Simulation summary

[r2SCAN meta-GGA] Ge2O3F2 [P-1], 300 K: cutoff frequency for 50% of the phonon heat transport = 91 1/cm, cutoff frequency for 90% of the phonon heat transport = 240 1/cm
[r2SCAN meta-GGA] Li-Nd-Sn compound LiNdSn [P63mc] (remark: 4f levels left out): theoretical energy gap = 0.00 eV
[r2SCAN meta-GGA] scandium tungsten germanide (ScW2Ge) [P-1]: mean atomic volume = 17.5 Å3/atom
[r2SCAN with HSE06 band edges] MgB9N [R-3m], V_{N} (remark: further charges may be stable): number of unpaired electrons in the +1 charge state = 0.00, number of unpaired electrons in the 0 charge state = 1
[r2SCAN meta-GGA] BaCaAuBi [F-43m] (remark: signs depend on the cell's orientation): SHG tensor component d14 = -106 pm/V
[r2SCAN meta-GGA] Mn3Al10 [P63/mmc], (10-10) surface, ending in 2 Al over 2 Al and Mn: displacement of surface aluminum atoms away from the middle of the slab = -0.04 Å
[HSE06 hybrid DFT] SiGeS4 [I-4], periodic 1/1 multilayer: ΔH_f = -0.54 eV atom⁻¹
[MACE-MPA-0 (machine-learned potential)] Ni-In compound Ni2In3 [P-3m1]: ΔH_f = -0.17 eV atom⁻¹; vs experimental value: formation enthalpy = -104 kJ/mol (at 298 K)
[PET-MAD-S 1.6 (machine-learned potential)] lithium cadmium zinc antimonide (Li2CdZnSb2) [R3m]: G_H = 27.50 GPa, Young's modulus (Voigt–Reuss–Hill average) = 67.75 GPa, elastic stiffness constant C11 = 81.77 GPa, elastic stiffness constant C12 = 23.74 GPa, elastic stiffness constant C13 = 19.51 GPa, elastic stiffness constant C33 = 89.98 GPa
[r2SCAN meta-GGA] CuInO(PO4) [Pnma], 600 K: percentage ratio of third-order to harmonic forces under classical thermal sampling = 20
[HSE06 hybrid DFT] Ni2TiS3 [P21/m]: theoretical energy gap = 0.00 eV
[r2SCAN meta-GGA] (114) scheelite-type NaDyW2O8 surface [I-4]: surface energy per unit area = 0.74 J m⁻²
[r2SCAN meta-GGA] lithium aluminum fluoride (Li3AlF6) [Pna21]: electron effective mass along a = 0.69 m₀, electron mass parallel to the c-axis = 0.71 m₀, electron m* (∥ b) = 0.71 m₀
[r2SCAN with HSE06 band edges] Mg2SnSiP4 [I-4], H_{i}, in the growth limit that most favours this defect: formation energy with the Fermi level at midgap = 1.41 eV
[r2SCAN+U+rVV10] Rb2VCl6 [Immm]: Curie temperature T_C = 1.9 K, magnetic transition temperature (MFA) = 2.6 K, Weiss temperature = 2.6 K, magnon bandwidth W = 3.3 meV, magnon stiffness constant D = 8.6 meV Å², exchange stiffness = 0.02 pJ/m
[r2SCAN+D3(BJ)] C7H6P2 [P21]: mean atomic volume = 11.7 Å3/atom
[r2SCAN+U] nickel manganese tin oxide (Ni2MnSnO6) [R3]: net spin moment = 0.30 μB per atom
[r2SCAN+rVV10 with HSE06 band edges] Cu2InGaTe2Se2 [C2], N_{Se}: (0/−) defect level above the top of the valence band = 0.03 eV, (0/−) defect level below the bottom of the conduction band = 0.94 eV
[r2SCAN meta-GGA] tin oxide (SnO2) [Pbcn]: average surface energy of the equilibrium crystal shape = 1.52 J m⁻², area fraction of the dominant facet family in the Wulff shape = 40 %, flatness of the Wulff polyhedron = 1.03, Wulff shape elongation = 1.15, Wulff shape sphericity Ψ = 0.94, nanoparticle formation energy (size 5 nm) = -1.704 eV atom⁻¹
[HSE06 hybrid DFT] Rb3H2(BH4) [Cmc21]: theoretical energy gap = 4.51 eV
[HSE06 hybrid DFT] barium yttrium manganese phosphide (BaYMn4P4) [P4/mmm], under an applied pressure of 4.5 GPa (remark: doubtful: the cell isn't fully relaxed): theoretical energy gap = 0.00 eV
[r2SCAN meta-GGA] LaTaO4 [P21/c]: modulus of elasticity in shear = 65 GPa, elastic modulus = 169 GPa
[r2SCAN+rVV10] Ba6S5 [C2/m]: stiffness matrix element C46 = 9.0 GPa
[r2SCAN meta-GGA] Cs3OsO4 [I4/mmm], neutral Cs vacancy (4-fold site), 32-atom cell: D(E) averaged from about 0.4 eV below to about 0.4 eV above E_F = 0.265 states/eV per atom, degree of spin polarisation around E_F = 50.40 %, total spin magnetic moment of the cell = 2.995 μ_B, maximum spin magnetic moment on a single atom = 0.402 μ_B